VWRhNi (Pmmm), on the lattice of VWRhPt by DFT (PBEsol) (remark: without LO-TO splitting) -> highest-frequency Γ mode without LO–TO splitting 225 cm-1
InSn2 (Fmmm) by HSE06 hybrid DFT (remark: without LO-TO splitting) -> highest-frequency Γ mode without LO–TO splitting 98 cm-1
AuV2O6 (P-1, #2) by r2SCAN+U (remark: without LO-TO splitting) -> highest-frequency Γ mode without LO–TO splitting 874 cm-1
Y2FeZnC (P4/mmm, #123), +3.6% axial strain in the [110] direction by HSE06 hybrid DFT (remark: without LO-TO splitting) -> highest-frequency Γ mode without LO–TO splitting 690 cm-1
Ca2CuF6 (Cmce) by r2SCAN meta-GGA (remark: without LO-TO splitting) -> highest-frequency Γ mode without LO–TO splitting 523 cm-1
Sc3Ga5O12 (Ia-3d, #230) by r2SCAN meta-GGA (remark: without LO-TO splitting) -> highest-frequency Γ mode without LO–TO splitting 795 cm-1
ScTiB4 (Immm, #71) by DFT (PBEsol) (remark: without LO-TO splitting) -> highest-frequency Γ mode without LO–TO splitting 866 cm-1
ordered Hg0.5Mg0.5Se (R3m, #160), at the lattice parameters of HgMgS2 by PET-OMat-S (machine-learned potential) (remark: without LO-TO splitting) -> highest-frequency Γ mode without LO–TO splitting 334 cm-1
Tl2MnFCl3 (Immm, #71) by CHGNet 0.3.0 (machine-learned potential) (remark: not the ground state; without LO-TO splitting) -> highest-frequency Γ mode without LO–TO splitting 348 cm-1
SrB2O4 (C2) by r2SCAN meta-GGA (remark: without LO-TO splitting) -> highest-frequency Γ mode without LO–TO splitting 1483 cm-1
carbon dioxide (CO2) (R-3m, #166), under 6 GPa pressure by rVV10 (remark: without LO-TO splitting) -> highest-frequency Γ mode without LO–TO splitting 2259 cm-1 [observed: CO2 (alpha-CO2 (cubic), Pa-3): highest zone-centre phonon 2344 cm⁻¹ (film, 65 K, infrared transmission spectroscopy)]
Cd3ZnSe3Te (Pm), -1.6% biaxial strain in the (010) plane by r2SCAN meta-GGA (remark: without LO-TO splitting) -> highest-frequency Γ mode without LO–TO splitting 216 cm-1